Calculated properties

| Formula | Symmetry | Case | Theory | Result | measured |
|---|---|---|---|---|---|
| V2O3 (divanadium trioxide) | P-1 | - | r2SCAN+U shifted to the HSE06 gap | long-wavelength refractive index 2.34; electronic dielectric constant 5.46; optical constant n at 589 nm 2.46; static electronic birefringence 0.074; 589 nm birefringence 0.119; direct absorption onset at α = 1 μm⁻¹ 2.63 eV | - |
| CsK2LiGe2Si2 | P212121 | - | HSE06 | theoretical energy gap 1.96 eV | - |
| ZnV2O6 | Amm2 | - | MACE-MPA-0+D3(BJ) (machine-learned potential) | bulk modulus B0 64 GPa | ZnV2O6 (monoclinic ambient phase, C2/m): bulk modulus 129 GPa (300 K, high-pressure synchrotron powder XRD) |
| ordered MgSnAs0.5P1.5 | C2 | - | GW (G0W0@r2SCAN) | theoretical energy gap 2.11 eV | - |
| intermetallic TaPd8Al2 | Immm | - | r2SCAN | average volume of tantalum atoms by Bader partitioning 12.8 Å3; average volume of palladium atoms by Bader partitioning 17.7 Å3; average volume of aluminum atoms by Bader partitioning 6.2 Å3 | - |
| SrCaMgSbAs | Cmc21 | O on Sb's site | r2SCAN+rVV10 with HSE06 band edges | (1+/0) CTL above the VBM 1.19 eV; (1+/0) CTL below the CBM 0.37 eV; (0/1−) CTL above the VBM 1.51 eV; (0/1−) CTL below the CBM 0.05 eV | - |
| SmBi2O4I | P4/mmm | - | r2SCAN | rms vibrational amplitude of samarium along a single axis at T = 298 K 0.078 Å; rms vibrational amplitude of bismuth along a single axis at T = 298 K 0.078 Å; rms vibrational amplitude of oxygen along a single axis at T = 298 K 0.086 Å; rms vibrational amplitude of iodine along a single axis at T = 298 K 0.118 Å | - |
| Ba2ScO3Cl | P4/nmm | - | r2SCAN | Ba 5p electron count per atom (filled states) 6.0; Ba 5p-band center vs. VBM (occupied states) -10.80 eV; Sc 3d electron count per atom (filled states) 1.3; Sc 3d-band center vs. VBM (occupied states) -1.80 eV; O 2p electron count per atom (filled states) 5.2; O 2p-band center vs. VBM (occupied states) -1.30 eV | - |
| C12H19CuN5O2S | P-1 | - | r2SCAN+rVV10 | energy above the hull (EAH) 261 meV atom⁻¹; cohesive energy (E_coh) 4.44 eV atom⁻¹; density 1.67 g/cm^3 | - |
| radium lead fluoride (RaPbF4) | P4/nmm | - | HSE06 | theoretical monolayer bandgap Eg 5.37 eV | - |
| CuZn3O(PO4)2 | C2/m | - | HSE06 | electronic dielectric constant 3.15; refractive index n 1.77; birefringence 0.042; reflectivity below the band gap 0.078; electronic dipole polarizability 16.5 Å³ per formula unit | - |
| zinc-blende cadmium(II) telluride | - | Ru on the Cd site | DD-RSH-CAM | FWHM at 300 K of the luminescence from hole capture by a centre of charge -1 0.26 eV | - |